Computed values

compound & space group & case & experiment & method & remark & result \\
\hline
TiFe2Ga & Fm-3m & neutral Fe vacancy, 32-atom cell, from the pure elements & - & PBEsol & - & energy of formation 1.3 eV \\
MgIr2Si2 & I4/mmm & - & - & r²SCAN & - & Ir 5d electron count per atom (filled states) 8.2; DOS-weighted average of E − EF over occupied Ir 5d states -3.74 eV; Si 3p electron count per atom (filled states) 3.0; DOS-weighted average of E − EF over occupied Si 3p states -4.81 eV \\
TaIr4Al3 & P4/mmm & - & - & r²SCAN & - & Ta 5d electron count per atom (filled states) 3.9; DOS-weighted average of E − EF over occupied Ta 5d states -2.93 eV; Ir 5d electron count per atom (filled states) 8.1; DOS-weighted average of E − EF over occupied Ir 5d states -3.64 eV; Al 3p electron count per atom (filled states) 2.2; DOS-weighted average of E − EF over occupied Al 3p states -5.19 eV \\
Sc12In3Al & P4/mmm & - & - & r²SCAN & metallic, and in good metals electrons carry most of the heat & B/G 1.49; vl 5.49 km s⁻¹; shear-wave speed cs 3.27 km s⁻¹; average sound speed v_avg 3.62 km s⁻¹; ΘD 379 K; minimum lattice thermal conductivity κ_min 0.83 W/mK \\
YNiPuO6 & P-31c & - & - & r²SCAN+U & - & energy above the ground-state hull 126 meV per atom; ρ_calc 6.92 g/cc \\
NbAs(001)/CaZn2As2(0001) stack & - & - & - & r²SCAN+rVV10 with HSE06 band edges & this method failed a lab check: a barrier's change between two metals on one substrate & Ec − EF at the interface 0.64 eV; EF − Ev at the interface 0.57 eV \\
GaSb1−xAsx (x = 0.244) & F-43m & substitutionally disordered alloy & - & r²SCAN+rVV10 & - & mean Ga–Sb NN distance 2.63 Å; mean Ga–As NN distance 2.49 Å \\
Cu4SnP10 & R3m & - & - & r²SCAN & - & thermal expansion coefficient along the a axis at 300 K 9.1 ppm/°C; axial thermal expansivity (1/b)(db/dT) at 300 K 9.1 ppm/°C; c-axis CTE at 300 K 10.5 ppm/°C \\
AgAlSe2 & P42/m & - & AgAlSe2 (I-42d): volume 23.83 Å³/atom (diffraction) & r²SCAN & - & average volume per atom 30 A^3/atom \\
Ti5Si3O & P63/mcm & - & - & r²SCAN & - & average interband dielectric loss factor ε″ over the 800–2500 nm band 34 \\
CuMnP2O7 & C2 & - & - & r²SCAN+U and HSE06 & - & clamped-ion dielectric permittivity ε(∞) 3.13; ionic permittivity 17.4; optical refractive index 1.77; birefringence 0.125; below-bandgap Fresnel reflectance 0.077; electronic polarizability 12.2 Å³ per formula unit \\
LiFe(SeO3)2 & I-42d & - & - & r²SCAN+U and HSE06 & signs depend on the cell's orientation & piezoelectric stress coefficient e14 -0.16 C m⁻²; piezoelectric stress coefficient e36 0.04 C m⁻² \\
Hf3FeSi3 & C2/m & - & - & r²SCAN & - & theoretical Eg (with SOC) 0.00 eV \\
Sr2Zn3O5 & Immm & (010) slab, 4.2 Å slab & - & PBEsol & - & surface energy γ 0.7 J/m2 \\
Mg4Ir7Ge6 & Im-3m & (211) surface & - & r²SCAN & - & work function Φ 4.3 eV \\
Na2MnI2Br2 & Cmmm & - & - & r²SCAN+U+rVV10 & - & average volume per atom 31 A^3/atom \\